DFT-LDA predicts that YLuV2O8 (space group I-4m2, tetragonal) has a cell volume per atom of 12.4 Å³/atom. r2SCAN+rVV10 predicts that Tl2HgSnTe4 (space group I-42m) has a cell volume per atom of 32.5 Å³/atom. Experiment gives it a volume of 31.54 Å³/atom (175 K, diffraction). PET-OMat-S (machine-learned potential) predicts that titanium diantimonide (space group I4/mcm, tetragonal) (+1.5% equibiaxial strain in (001)) has a cell volume per atom of 22.4 Å³/atom. Measurements on unstrained TiSb2 (I4/mcm) find a volume of 21.51 Å³/atom (293 K, diffraction). r2SCAN+rVV10 predicts that thallium magnesium chloride (space group C2/c, monoclinic) (spin polarization neglected) has a cell volume per atom of 24.9 Å³/atom. r2SCAN meta-GGA gives CuMgNi3O5 (space group C2) a cell volume per atom of 9.2 Å³/atom. vdW-DF2 gives LiGa (space group Fd-3m) a cell volume per atom of 17.2 Å³/atom. In the lab, it shows a volume of 14.54 Å³/atom (diffraction). r2SCAN+rVV10 gives Rb3TaO4 (space group I-42m, tetragonal) a cell volume per atom of 22.1 Å³/atom. optB86b-vdW gives LaSnBr5 (space group Amm2) a cell volume per atom of 32.6 Å³/atom. r2SCAN meta-GGA predicts that rock-salt lead(II) telluride (space group Fm-3m, cubic) has a cell volume per atom of 34.9 Å³/atom. In experiments on PbTe (Fm-3m), the volume is 33.60 Å³/atom (diffraction). r2SCAN+rVV10 predicts that Ag2SrSnSe4 (space group I222) has a cell volume per atom of 26.5 Å³/atom. r2SCAN meta-GGA gives LuIn2Al (space group P4/mmm) a cell volume per atom of 21.8 Å³/atom. r2SCAN+rVV10 predicts that Pb2PtI6 (space group C2/m, monoclinic) has a cell volume per atom of 41.5 Å³/atom. PET-MAD-S 1.6 (machine-learned potential) predicts that Cu3Au-type Pt3Sn (+1% equibiaxial strain in (001)) has a cell volume per atom of 16.3 Å³/atom. When unstrained Pt3Sn (Pm-3m) is measured, the volume is 16.00 Å³/atom (diffraction). r2SCAN meta-GGA predicts that ThRh3B (space group Pm-3m, cubic) has a cell volume per atom of 15.4 Å³/atom. r2SCAN+rVV10 gives Ba3Pb5S8 (space group R-3m) a cell volume per atom of 28.6 Å³/atom. r2SCAN+rVV10 predicts that TiRuP (space group Pnma, orthorhombic) has a cell volume per atom of 13.6 Å³/atom.